Simulation summary

Formula & Space group & Functional & Result & measured \\
\hline
CoGaO3 & P63/mmc & MACE-MPA-0 (machine-learned potential) & elastic constant C$_{44}$ 60.33 GPa; Poisson's ratio ν$_H$ in the Hill approximation 0.395 & - \\
Fe$_3$In & P6$_3$/mmc & SevenNet-0 (machine-learned potential) & elastic constant C$_{44}$ 32.58 GPa; Poisson's ratio ν$_H$ in the Hill approximation 0.384; polycrystalline longitudinal sound velocity 4.002 km/s; polycrystalline transverse sound velocity 1.736 km/s; elastic Debye temperature θ$_D$ 240.5 K & - \\
La$_3$Zn$_4$Si$_2$ & P$\bar{6}$2m & PET-OMAD-S (machine-learned potential) & elastic constant C$_{44}$ 52.96 GPa; Poisson's ratio ν$_H$ in the Hill approximation 0.285 & - \\
IrPtCu3Al5 & P4mm & MACE-MPA-0 (machine-learned potential) & elastic constant C$_{44}$ 79.20 GPa; Poisson's ratio ν$_H$ in the Hill approximation 0.400 & - \\
MgAs$_2$O$_6$ & P$\bar{4}$2$_1$m & SevenNet-0 (machine-learned potential) & elastic constant C$_{44}$ 75.98 GPa; Poisson's ratio ν$_H$ in the Hill approximation 0.269 & - \\
ScSb$_2$ & I4/mcm & MACE-MPA-0 (machine-learned potential) & elastic constant C$_{44}$ 28.77 GPa; Poisson's ratio ν$_H$ in the Hill approximation 0.341; polycrystalline longitudinal sound velocity 4.061 km/s; polycrystalline transverse sound velocity 1.996 km/s; elastic Debye temperature θ$_D$ 227.9 K & - \\
CsRb$_2$Ag$_3$BiSb & R3m & PET-OMat-S (machine-learned potential) & elastic constant C$_{44}$ 8.63 GPa; Poisson's ratio ν$_H$ in the Hill approximation 0.302; polycrystalline longitudinal sound velocity 2.122 km/s; polycrystalline transverse sound velocity 1.129 km/s; elastic Debye temperature θ$_D$ 112.7 K & - \\
copper indium diselenide (CuInSe$_2$) & I$\bar{4}$2m & PET-MAD-S 1.6 (machine-learned potential) & elastic constant C$_{44}$ 5.23 GPa; Poisson's ratio ν$_H$ in the Hill approximation 0.316 & CuInSe2 (I-42d): Poisson's ratio = 0.35 (polycrystal, 295 K, from pulse-echo speeds of sound) \\
ordered Hg$_2$Se$_{0.5}$S$_{0.5}$Po & I$\bar{4}$ & PET-MAD-S 1.6+D3(BJ) (machine-learned potential) & elastic constant C$_{44}$ 14.38 GPa; Poisson's ratio ν$_H$ in the Hill approximation 0.405; polycrystalline longitudinal sound velocity 2.568 km/s; polycrystalline transverse sound velocity 1.026 km/s; elastic Debye temperature θ$_D$ 108.8 K & - \\
NaTl$_2$AlF$_6$ & Fm$\bar{3}$m & BLYP & elastic constant C$_{44}$ 19.79 GPa; Poisson's ratio ν$_H$ in the Hill approximation 0.320; polycrystalline longitudinal sound velocity 3.252 km/s; polycrystalline transverse sound velocity 1.672 km/s; elastic Debye temperature θ$_D$ 222.1 K & - \\
ordered Zn$_2$PdGa$_{0.5}$Al$_{0.5}$ & P$\bar{6}$m2 & PET-OMat-S (machine-learned potential) & elastic constant C$_{44}$ 27.01 GPa; Poisson's ratio ν$_H$ in the Hill approximation 0.328; polycrystalline longitudinal sound velocity 4.574 km/s; polycrystalline transverse sound velocity 2.315 km/s; elastic Debye temperature θ$_D$ 306.9 K & - \\
La$_2$RhPdB$_2$N$_2$ & P$\bar{4}$m2 & PET-OMat-S (machine-learned potential) & elastic constant C$_{44}$ 65.28 GPa; Poisson's ratio ν$_H$ in the Hill approximation 0.317; polycrystalline longitudinal sound velocity 5.447 km/s; polycrystalline transverse sound velocity 2.822 km/s; elastic Debye temperature θ$_D$ 387.0 K & - \\
Fe8Co4GaGe3 & P-43m & DFT-PBEsol & elastic constant C$_{44}$ 142.7 GPa; maximum atom-resolved spin moment 2.666 μ_B; Poisson's ratio ν$_H$ in the Hill approximation 0.340; polycrystalline longitudinal sound velocity 6.028 km/s; polycrystalline transverse sound velocity 2.967 km/s; elastic Debye temperature θ$_D$ 443.9 K & - \\
MgZn$_5$S$_4$Se$_2$ & P3m1 & MACE-MPA-0 (machine-learned potential) & elastic constant C$_{44}$ 22.58 GPa; Poisson's ratio ν$_H$ in the Hill approximation 0.309; polycrystalline longitudinal sound velocity 4.892 km/s; polycrystalline transverse sound velocity 2.572 km/s; elastic Debye temperature θ$_D$ 306.1 K & - \\
PbRu$_2$O$_6$ & P$\bar{3}$1m & SevenNet-l3i5 (machine-learned potential) & elastic constant C$_{44}$ 24.38 GPa; Poisson's ratio ν$_H$ in the Hill approximation 0.320; polycrystalline longitudinal sound velocity 4.103 km/s; polycrystalline transverse sound velocity 2.113 km/s; elastic Debye temperature θ$_D$ 292.6 K & - \\
ordered Hf$_{0.5}$Zr$_{0.5}$IrCoIn & P$\bar{4}$m2 & MACE-MPA-0 (machine-learned potential) & elastic constant C$_{44}$ 95.29 GPa; Poisson's ratio ν$_H$ in the Hill approximation 0.372; polycrystalline longitudinal sound velocity 4.317 km/s; polycrystalline transverse sound velocity 1.947 km/s; elastic Debye temperature θ$_D$ 256.9 K & - \\